Simulation summary

Within PBEsol, NbAlO4 (space group No. 13) (remark: without LO-TO splitting) is found to have an ω_max(Γ) of 831 cm⁻¹.
Within r2SCAN, Mo2ZrO8 (space group No. 31) (remark: without LO-TO splitting) is found to have an ω_max(Γ) of 1015 cm⁻¹.
SnInAu (space group No. 46) was studied in HSE06 (remark: without LO-TO splitting), where its ω_max(Γ) equals 142 cm⁻¹.
CoZnP2O7 (space group No. 14) was studied in r2SCAN+U (remark: without LO-TO splitting), where its ω_max(Γ) equals 1228 cm⁻¹.
InNi2PdSb (space group No. 156) was studied in AM05 (remark: without LO-TO splitting), where its ω_max(Γ) equals 277 cm⁻¹.
zinc-blende BAs was studied in PBEsol (remark: without LO-TO splitting), where its ω_max(Γ) equals 693 cm⁻¹. Measurements on it find a highest zone-centre phonon of 698 cm⁻¹ (zinc blende, single crystal, 294 K, Raman spectroscopy).
Within PBEsol, Be2SSe (space group No. 115) (remark: without LO-TO splitting) is found to have an ω_max(Γ) of 634 cm⁻¹.
Tl2AuTi (space group No. 123) was studied in MACE-MPA-0 (machine-learned potential) (remark: without LO-TO splitting), where its ω_max(Γ) equals 154 cm⁻¹.
Within r2SCAN+U, SnCrGeO6 (space group No. 102) (remark: without LO-TO splitting) is found to have an ω_max(Γ) of 810 cm⁻¹.
AuCu4In (space group P3m1) was studied in PBEsol (remark: without LO-TO splitting), where its ω_max(Γ) equals 240 cm⁻¹.
Within HSE06, La2IrCuC (space group P4/mmm) (remark: without LO-TO splitting) is found to have an ω_max(Γ) of 812 cm⁻¹.
Al3InSb2P2 (space group No. 156) (ε_[1-100] = +1.5%, uniaxial) was studied in r2SCAN (remark: without LO-TO splitting), where its ω_max(Γ) equals 435 cm⁻¹.
Within r2SCAN, HfRu2Si (space group No. 225) (remark: without LO-TO splitting) is found to have an ω_max(Γ) of 248 cm⁻¹.
Ti2ZrNi4Sb4 (space group I-42m) (+1.5% shear strain between [100] and [001]) was studied in r2SCAN (remark: without LO-TO splitting), where its ω_max(Γ) equals 272 cm⁻¹.
C12Cl8N4S2 (space group No. 12) was studied in SevenNet-l3i5+D3(BJ) (machine-learned potential) (remark: doubtful: it relaxed to a cell whose proportions differ from the given one's by over 8%; without LO-TO splitting), where its ω_max(Γ) equals 1468 cm⁻¹.
Within PET-OMAD-S (machine-learned potential), MoMg3N3 (space group No. 63) (remark: without LO-TO splitting) is found to have an ω_max(Γ) of 836 cm⁻¹.
Within r2SCAN, Ag6SiO4(SeO4) (space group I41/amd) (remark: without LO-TO splitting) is found to have an ω_max(Γ) of 893 cm⁻¹.
BaSr2Au6 (space group P6/mmm) was studied in PET-OMat-S (machine-learned potential) (remark: without LO-TO splitting), where its ω_max(Γ) equals 130 cm⁻¹.
YBiSbInO6 (space group No. 146) (P = 2 GPa) was studied in r2SCAN+D3(BJ) (remark: without LO-TO splitting), where its ω_max(Γ) equals 665 cm⁻¹.
Within r2SCAN, SrBi2Ta2O9 (space group I4/mmm) (remark: has imaginary modes; without LO-TO splitting) is found to have an ω_max(Γ) of 779 cm⁻¹.
Nb2TiO7 (space group No. 8) was studied in r2SCAN (remark: has imaginary modes; without LO-TO splitting), where its ω_max(Γ) equals 1037 cm⁻¹. Experiment gives Nb2TiO7 (monoclinic Wadsley-Roth, C2/m) a highest zone-centre phonon of 998.1 cm⁻¹ (powder, nanostructure, Raman spectroscopy).
Within r2SCAN+U, ZnFeSi2O6 (space group C2/c) (remark: without LO-TO splitting) is found to have an ω_max(Γ) of 1066 cm⁻¹.
NbTiC (space group No. 109) was studied in SevenNet-l3i5 (machine-learned potential) (remark: without LO-TO splitting), where its ω_max(Γ) equals 636 cm⁻¹.
TiSi2-type TiGe2 (ε_[001] = -1.5%, uniaxial) was studied in LDA (remark: without LO-TO splitting), where its ω_max(Γ) equals 341 cm⁻¹.
SnK4Sb2F14 (space group No. 2) was studied in r2SCAN (remark: without LO-TO splitting), where its ω_max(Γ) equals 557 cm⁻¹.
Within r2SCAN, Al3In4As2Sb5 (space group No. 160) (ε_[0001] = +3%, uniaxial) (remark: without LO-TO splitting) is found to have an ω_max(Γ) of 336 cm⁻¹.
Sr2Pt2InSi (space group P4mm) was studied in PBEsol (remark: without LO-TO splitting), where its ω_max(Γ) equals 275 cm⁻¹.
Within r2SCAN, AgGeBi (space group No. 156) (remark: doubtful: the cell's symmetry or starting geometry may have kept it from a lower structure; without LO-TO splitting) is found to have an ω_max(Γ) of 170 cm⁻¹.
Within r2SCAN, Ga3AlO4 (space group No. 5) (remark: without LO-TO splitting) is found to have an ω_max(Γ) of 697 cm⁻¹.
Within rev-vdW-DF2, AuPO2 (space group No. 6) (remark: without LO-TO splitting) is found to have an ω_max(Γ) of 1037 cm⁻¹.
Within MACE-MPA-0 (machine-learned potential), HgCd5S3Te3 (space group No. 8) (remark: without LO-TO splitting) is found to have an ω_max(Γ) of 247 cm⁻¹.
CdInNO (space group Pmc21) was studied in PBEsol+U+D4 (remark: without LO-TO splitting), where its ω_max(Γ) equals 593 cm⁻¹.